formula, symmetry, method, remark, formation energy [eV/atom], lab value
V3CrAl2, Cmmm, DFT-r2SCAN, -, -0.18, -
C12H14CuN4O4, Fdd2, r2SCAN+rVV10, -, -0.29, -
Pb3MgSnTe5, R3m, DFT-r2SCAN, -, -0.54, -
Sr3Y8CrF32, P1, r2SCAN0, -, -4.41, -
Tl2Zn(SeO4)2·6H2O, P21/c, DFT-r2SCAN, -, -1.03, -
CsPbHgBr5, C2/c, r2SCAN+rVV10, -, -1.08, -
Sc3Zr2Co2, C2/m, DFT-r2SCAN, -, -0.14, -
BaCuScSe3, Cmcm, DFT-r2SCAN, -, -1.74, -
YBi5, Cmmm, r2SCAN+rVV10, -, -0.23, -
Sc6MnAs2, P-62m, DFT-r2SCAN, -, -0.78, -
InGa5As6, Pmm2, DFT-PBEsol, -, -0.28, -
CoPdS2, P-6m2, MACE-MPA-0 (machine-learned potential), -, -0.22, -
Y2Ru2CP2, C2/m, DFT-r2SCAN, -, -1.00, -
Ce2HfNbN5, Cmc2_1, DFT-r2SCAN, -, -1.64, -
NbMo3, Fm-3m, DFT-PBEsol, -, -0.09, -
Cr2CoGe, P4/mmm, MACE-MPA-0 (machine-learned potential), -, 0.01, -
LaGeO2N, C2/c, r2SCAN+rVV10, -, -2.25, -
Ni6GaSb, P4/mmm, DFT-r2SCAN, -, -0.20, -
Pd2Pt3Ni2, I4mm, DFT-HSE06, doubtful: it includes the strain energy of another functional's geometry, -0.10, -
Y2VTe5, R-3m, r2SCAN+rVV10, -, -1.09, -
MnHfSe3, Ama2, r2SCAN+rVV10, -, -1.21, -
PrNiSb, F-43m, r2SCAN+rVV10, -, -0.91, -
beta-uranium disilicide, -, DFT-r2SCAN, -, -0.43, USi2 (I41/amd): formation enthalpy = -128.1 kJ/mol (tellurium reaction calorimetry)
PdPtGe, P4/nmm, DFT-PBEsol, -, -0.48, -